Crystal & Space group & System & Method & Result & experiment \\
\hline
Au1 Fe1 Y2 & P4/mmm & +1.5% equibiaxial strain in (001) & HSE06 hybrid DFT & N(E) within ~0.2 eV of EF 0.430 states/eV per atom; spin polarisation of the electronic states near the Fermi level 23.06 %; maximum site-projected spin moment 2.762 Bohr magnetons & - \\
NbS & P-6m2 & - & WC+SOC & N(E) within ~0.2 eV of EF 0.636 states/eV per atom; Fermi velocity averaged over the Fermi surface 5.549 10⁵ m/s & - \\
Ag7 Pt3 & C2/m & -0.75% equibiaxial strain in (001) & DFT (PBEsol) & N(E) within ~0.2 eV of EF 0.391 states/eV per atom; elastic strain energy 1.133 meV atom⁻¹; average in-plane stress (σxx + σyy)/2 (tensile > 0) -1.585 GPa & - \\
Sn2 Te3 & R-3m & - & MS-B86bl & N(E) within ~0.2 eV of EF 0.451 states/eV per atom & - \\
La2Al2Pb3Ge & P3m1 & - & HSE06 hybrid DFT & N(E) within ~0.2 eV of EF 0.422 states/eV per atom & - \\
C1 Si3 & R3m & under an applied pressure of 2.5 GPa & HSE03 & N(E) within ~0.2 eV of EF 0.143 states/eV per atom & - \\
Ba1 Mn2 P2 & P-3m1 & - & PBEsol+U+SOC & N(E) within ~0.2 eV of EF 0.719 states/eV per atom; maximum site-projected spin moment 1.810 Bohr magnetons; maximum absolute local orbital moment 0.010 Bohr magnetons & Ba1 Mn2 P2 (ThCr2Si2-type tetragonal, I4/mmm): ordered moment = 4.2 μB (powder, for Mn, neutron diffraction) \\
Cu2Al & I41/amd & (001) surface, 22.2 Å film & vdW-DF3-opt1 & N(E) within ~0.2 eV of EF 0.292 states/eV per atom & - \\
Co1 Li2 O2 S2 Sr2 & I4/mmm & +0.75% strain applied along the [001] axis & DFT (PBEsol) & N(E) within ~0.2 eV of EF 0.291 states/eV per atom; spin polarisation of the electronic states near the Fermi level -68.87 %; maximum site-projected spin moment 1.612 Bohr magnetons; elastic strain energy 0.153 meV atom⁻¹; uniaxial stress (+ tensile, − compressive) 0.629 GPa & - \\
Cu2 Mg1 Pd3 & P-3m1 & - & rSCAN & N(E) within ~0.2 eV of EF 0.202 states/eV per atom & - \\
1T-PdSe2 & P-3m1 & +1% uniaxial strain along [0001] & WC & N(E) within ~0.2 eV of EF 0.415 states/eV per atom; Fermi velocity averaged over the Fermi surface 4.993 10⁵ m/s & - \\
Co3CuAl2 & P4mm & -3% biaxial strain in the (001) plane & r2SCAN meta-GGA & N(E) within ~0.2 eV of EF 0.533 states/eV per atom; spin polarisation of the electronic states near the Fermi level -34.93 %; maximum site-projected spin moment 1.713 Bohr magnetons; elastic strain energy 5.859 meV atom⁻¹; average in-plane stress (σxx + σyy)/2 (tensile > 0) -4.234 GPa & - \\